First-principles data

DFT (r2SCAN) run on Ba₂ZrS₂Te₂ (I4/mmm, no. 139), +1.5% [001] uniaxial strain finished: energy difference ΔE with respect to the unstrained lattice = 1.408 meV atom⁻¹, uniaxial normal stress (compression negative) = 0.989 GPa
r²SCAN with HSE06 band edges run on crystalline TaZrN₂/a-ZrO₂, with 2 O/nm² at the interface (remark: a learned potential made the glass; doubtful) finished: φ_Bp = 4.083 eV
DFT (r2SCAN) run on Mg₂NiSi (P6₃/mmc, no. 194) finished: rigidity modulus = 60.8 GPa, Young's modulus of elasticity = 147 GPa, Poisson coefficient = 0.21, mass density = 3.60 g/cm^3, bulk modulus B = 75.4 GPa, A^U = 0.50
DFT (r2SCAN) run on Ba5Au2Sb (I4/mcm) finished: bulk modulus B = 25 GPa
HSE06 with spin–orbit coupling run on CsAgCl3 (I4/mmm), electrons finished: Seebeck coefficient (1e+18 cm⁻³ doping, 600 K) = -10 μV/K, Seebeck coefficient (1e+19 cm⁻³ doping, 600 K) = -10 μV/K, Seebeck coefficient (1e+20 cm⁻³ doping, 600 K) = -11 μV/K, Seebeck coefficient (1e+21 cm⁻³ doping, 600 K) = -13 μV/K
r²SCAN+rVV10 run on Ba₂Sb₂O₇ (Imma, no. 74) finished: V/N = 14.7 A^3/atom
DFT (r2SCAN) run on TlSrF3 (R3c) finished: m_e* (∥ ab) = 0.59 m0, electron m* (∥ c) = 0.55 m0
PBE0 run on beta-gallium oxide, Zr–N complex (Zr_Ga–N_O) finished: (+/2+) double donor level above the valence band = 1.77 eV, (0/+) donor level above the valence band = 2.08 eV
r²SCAN with spin–orbit coupling run on luzonite Ga3AlAs4 (P-43m), holes finished: Seebeck coefficient (1e+18 cm⁻³ doping, 300 K) = 454 μV/K, Seebeck coefficient (1e+19 cm⁻³ doping, 300 K) = 262 μV/K, Seebeck coefficient (1e+20 cm⁻³ doping, 300 K) = 110 μV/K, Seebeck coefficient (1e+21 cm⁻³ doping, 300 K) = 42 μV/K
r²SCAN+U run on cobalt trifluoride (C2/c, no. 15) finished: formation energy = -2.12 eV per atom [experiment: CoF3 (R-3c): formation enthalpy -790 kJ/mol (298 K)]
r²SCAN+rVV10 run on Ag₂MnAlTe₄ (I-4, no. 82) finished: product of resistivity and electron mean free path along the least favourable axis = 48.9 ×10⁻¹⁶ Ω m², transport spin polarization = 100 %
revPBE run on AlB2-type HfB2 (P6/mmm) finished: formation energy = -0.99 eV per atom [experiment: formation enthalpy -80 kcal/mol (298 K)]
r²SCAN with HSE06 band edges run on WB deposited on c-BN(110) (remark: this method failed its lab check) finished: φ_Bn = 3.09 eV, φ_Bp = 2.70 eV
r²SCAN with HSE06 band edges run on B4 zinc oxide, Sb-on-Zn substitution (Sb_Zn) (remark: further charges may be stable) finished: photoluminescence linewidth at 300 K for recombination of a valence-band hole with the defect in charge state +1 = 0.49 eV
DFT (r2SCAN) run on Ca2Al2SiO7 (P21) finished: V/N = 12.4 A^3/atom [experiment: Ca2Al2SiO7 (P-421m): volume 12.57 Å³/atom (diffraction)]
r²SCAN+rVV10 run on Fr4P2S6 (C2/m) finished: E_above_hull = 44 meV atom⁻¹, mass density = 4.23 g/cm^3, ΔE_f with SOC = -1.046 eV per atom
r²SCAN+U run on LaCoIrO₆ (P312, no. 149), at 300 kelvin finished: κ_lat = 5.4 W/mK, isotopically pure lattice thermal conductivity = 5.4 W/mK, phonon thermal conductivity for a grain size of 100 nm = 4.1 W/mK, lattice contribution to the thermal diffusivity = 2.2 mm²/s, volumetric heat capacity at constant volume = 2.44 MJ/(m³ K), heat-capacity-weighted mean anharmonic linewidth relative to frequency (%) = 1.2
DFT (r2SCAN) run on Y₃GaS₆ (Cmc2₁, no. 36) finished: upper bound on the polarization switching barrier = 272 meV atom⁻¹, upper limit on the depth of the polar energy well = 272 meV atom⁻¹, upper bound on the theoretical polarization switching field = 208 MV/cm, energy difference ΔE (non-polar reference minus polar structure) = 272 meV atom⁻¹
r²SCAN+rVV10 run on Ag₂Bi₂O₃ (P4/nmm, no. 129) finished: V/N = 17.7 A^3/atom
DFT (r2SCAN) run on Rh₃PtAl₄ (P4/mmm, no. 123) finished: mass density = 9.397 g/cm^3, nearest-neighbor distance averaged over all atoms = 2.588 angstrom, unit cell dimension a = 3.033 angstrom, lattice parameter c = 11.75 angstrom, ⟨d_NN⟩ (Pt site, 8-fold coordination) = 2.626 angstrom
DFT (r2SCAN) run on Nb₃Ru₄Cu (I4/mmm, no. 139), (001)-plane biaxial strain: -2.4% finished: mean density of states in a window of roughly ±0.2 eV centred on E_F = 0.298 states/eV per atom, energy difference ΔE with respect to the unstrained lattice = 21.04 meV atom⁻¹, ⟨σ_∥⟩ (tension positive) = -9.286 GPa
r²SCAN+U run on YMnInO₅ (C2/m, no. 12) finished: formation energy = -2.54 eV per atom
DFT (r2SCAN) run on Ca₂AlGe (Amm2, no. 38) finished: perceptual lightness L* = 73, color coordinate a* = 7, b* (CIELAB color) = 2, C* = 7
HSE06 with spin–orbit coupling run on Li₆MoN₄ (P4₂/nmc, no. 137), n-type carriers finished: Seebeck coefficient (1e+18 cm⁻³ doping, 600 K) = -720 μV/K, Seebeck coefficient (1e+19 cm⁻³ doping, 600 K) = -522 μV/K, Seebeck coefficient (1e+20 cm⁻³ doping, 600 K) = -326 μV/K, Seebeck coefficient (1e+21 cm⁻³ doping, 600 K) = -148 μV/K
DFT (r2SCAN) run on Sr₂Cu₄GeP₃ (P-4m2, no. 115) finished: elastic constant C11 = 142 GPa, elastic constant C12 = 56.5 GPa, elastic constant C13 = 69.6 GPa, elastic constant C33 = 142 GPa, elastic constant C66 = 49.7 GPa
DFT (r2SCAN) run on Ga₂V₂S₅ (R-3m, no. 166) finished: formation energy = -1.03 eV per atom
DFT (r2SCAN) run on Hg₅Se₄Te (R3m, no. 160), -2.4% [0001] uniaxial strain finished: lowest zone-centre optic mode frequency (negative when imaginary) = 13.81 cm-1
DFT (r2SCAN) run on WReB₄ (Pmma, no. 51) finished: V/N = 9.3 A^3/atom
hybrid DFT (HSE06) run on Cu₂Nb₃Se₆ (Cmc2₁, no. 36) finished: computed VBM–CBM gap = 0.00 eV
r²SCAN+rVV10 with HSE06 band edges run on AuPS₄ (P-1, no. 2), S vacancy defect (Vac_S), 2i, frac. coords. 0.19 0.77 0.48, growth conditions minimizing the defect's E_form (remark: From another starting structure this defect rearranged the whole cell, so a lower form exists, its energies are upper limits, and its levels may be wrong) finished: E_form (E_F at midgap) = 1.41 eV
DFT (r2SCAN) run on Ti₈C₃As₂N₃ (P-3m1, no. 164) finished: As 4p orbital occupancy per atom = 3.6, occupied As 4p band center relative to the Fermi level = -3.71 eV, N 2p orbital occupancy per atom = 4.2, occupied N 2p band center relative to the Fermi level = -5.33 eV
DFT-PBEsol run on LuTiSi (I4/mmm), (001) surface finished: E_vac − E_F = 3.17 eV